Simulation summary

HfZrTiAg (P4mm, #99) / r2SCAN / wavelength (dip in reflectance) 400 nm / reflectance (dip in reflectance) 48 %
CaFe2O4-type SrY2O4 / r2SCAN (remark: without LO-TO splitting) / top optical phonon 617 cm⁻¹
Mn5Ge3 (10-12) surface (P63/mcm, #193) / r2SCAN / work function 4.33 eV
La4GaSn3 (Pmm2, #25) / r2SCAN (remark: metallic, and in good metals electrons carry most of the heat) / bulk over shear modulus 1.81 / longitudinal sound speed 3.94 km/s / transverse sound speed 2.22 km/s / mean sound speed 2.47 km/s / Debye temperature 233 K / minimum lattice thermal conductivity 0.47 W/(m K)
LiYCdBr6 (P-31c, #163) / r2SCAN+rVV10 / electron mass (in the ab plane) 0.58 m_e / electron mass (along c) 1.4 m_e
CsAg(SeO4)2 (C2/m, #12) / r2SCAN / mean Bader charge (Cs) 0.94 e / mean Bader charge (Ag) 1.31 e / mean Bader charge (Se) 2.91 e / mean Bader charge (O) -1.01 e
Pb3HgSnS5 (R3m) / r2SCAN / calculated smallest direct gap 0.567 eV
KSrGeCl5 (C2/c, #15) / r2SCAN+rVV10 shifted to the HSE06 gap / refractive index at long wavelengths 1.74 / electronic permittivity 3.04 / refractive index at 589 nm 1.78 / birefringence at long wavelengths 0.075 / birefringence at 589 nm 0.087 / Abbe number 26
La2NTeF (I-4m2, #119) / r2SCAN / distance to the next valence band 0.00 eV
Cs2SiB4S9 (C2, #5) / r2SCAN+rVV10 / electron density of states mass 4.1 m_e / effective density of conduction states at 300 K 2e+20 per cm³ / distance to the next conduction band 0.95 eV / hole mass 2.7 m_e / hole density of states mass 2.4 m_e / effective density of valence states at 300 K 9.1e+19 per cm³
N2S3O2 (C2/c, #15) / HSE06 / calculated band gap 2.14 eV
Na3GaF6 (P21/c, #14), n-type carriers / HSE06 + spin-orbit coupling / Seebeck coefficient at 300 K (doping 1e+18 per cm³) -420 μV/K / Seebeck coefficient at 300 K (doping 1e+19 per cm³) -228 μV/K / Seebeck coefficient at 300 K (doping 1e+20 per cm³) -76 μV/K
YSe2S (Cmcm, #63) / HSE06+D3 / net moment 0.00 μB per atom
C16H13NO4S (P-1, #2) / r2SCAN+rVV10 shifted to the HSE06 gap / refractive index at 589 nm (at 47° from b) 1.70 / refractive index at 589 nm (at 17° from a) 1.86 / refractive index at 589 nm (at 31° from c) 2.17
Sr3Lu4O9 (R32) / r2SCAN shifted to the HSE06 gap / refractive index at 589 nm (across c) 1.92 / refractive index at 589 nm (along c) 1.94
ZrCu7Al5 (Imm2, #44) / r2SCAN / electrons per atom (filled shells, Zr 4d) 3.3 / band centre from the Fermi level (filled shells, Zr 4d) -2.12 eV / electrons per atom (filled shells, Cu 3d) 9.7 / band centre from the Fermi level (filled shells, Cu 3d) -3.57 eV / electrons per atom (filled shells, Al 3p) 2.5 / band centre from the Fermi level (filled shells, Al 3p) -3.88 eV
AuZn6Ga12 (R-3, #148) / r2SCAN / width of hyperbolic range 0.00 eV / mean interband ε2 from 800 to 2500 nm 101
NbSb2(20-1)/SrO(100) / r2SCAN+rVV10 (remark: this method failed a lab check: work of separation) / work of separation 0.58 J/m²
La2RhAuZn (P21/m, #11) / r2SCAN / mean Bader basin volume (La) 23.4 Å³ / mean Bader basin volume (Rh) 24.0 Å³ / mean Bader basin volume (Au) 31.6 Å³ / mean Bader basin volume (Zn) 17.7 Å³
ScSb3Te6 (R-3m, #166), substitutional silicon on the tellurium site / the study of a defect (r2SCAN+rVV10, against HSE06's band edges) / defect's formation energy in mid-gap, under the growth that favours it 1.73 eV
PtNi8 (I4/mmm, #139) / PBEsol / reflectance at 589 nm 70.39 % / refractive index at 589 nm 2.281 / extinction coefficient at 589 nm 4.478 / refractive index at 193 nm 1.262 / extinction coefficient at 193 nm 1.988
La2Ag6Al3 (P-62m, #189) / r2SCAN / width of hyperbolic range 0.00 eV / mean interband ε2 from 800 to 2500 nm 47
CsSmS2 (P63/mmc), electrons / r2SCAN + spin-orbit coupling / Seebeck coefficient at 900 K (doping 1e+18 per cm³) -663 μV/K / Seebeck coefficient at 900 K (doping 1e+19 per cm³) -465 μV/K / Seebeck coefficient at 900 K (doping 1e+20 per cm³) -270 μV/K / Seebeck coefficient at 900 K (doping 1e+21 per cm³) -102 μV/K
NaMnF3 (Pnma, #62) / r2SCAN+U / largest altermagnetic splitting 0.02 eV / mean altermagnetic splitting 0.002 eV / lead of the best altermagnetic order over the best other 3.3 meV per magnetic atom
3R-NbS2, under +0.75% shear between [11-20] and [1-100] / r2SCAN+D3(BJ) (remark: without LO-TO splitting) / top optical phonon 392 cm⁻¹ [measured: unstrained NbS2 (3-layer polytype, R3m): highest zone-centre phonon = 450 cm⁻¹ (Raman spectroscopy)]
LaHO (P4/nmm, #129) / r2SCAN+rVV10 / bulk modulus 104 GPa
Lu2Co3NiSi4 (I212121, #24) / BEEF-vdW (remark: doubtful: it includes the strain energy of another functional's geometry) / energy of formation -0.75 eV per atom
LaSeO3F (P-1, #2) / HSE06 / calculated band gap 5.68 eV
Ti6ZnAl3 (P21/m) / r2SCAN / electrons per atom (filled shells, Ti 3d) 3.0 / band centre from the Fermi level (filled shells, Ti 3d) -1.36 eV / electrons per atom (filled shells, Zn 3d) 9.9 / band centre from the Fermi level (filled shells, Zn 3d) -7.35 eV / electrons per atom (filled shells, Al 3p) 2.6 / band centre from the Fermi level (filled shells, Al 3p) -2.78 eV
La2Cu7Zn2Al (P2/m, #10) / r2SCAN / nearest neighbours (Cu–Cu) 2.54 Å / nearest neighbours (Cu–Al) 2.56 Å / nearest neighbours (Cu–Zn) 2.57 Å / nearest neighbours (La–Cu) 2.97 Å
Ca6In5Ga (Cmmm) / r2SCAN / mean Bader basin volume (Ca) 15.5 Å³ / mean Bader basin volume (In) 40.3 Å³ / mean Bader basin volume (Ga) 36.9 Å³
Ag2HgSI2 (Cmc21, #36) / r2SCAN + spin-orbit coupling / undoped Seebeck coefficient with scattering by density of states (900 K) -929 μV/K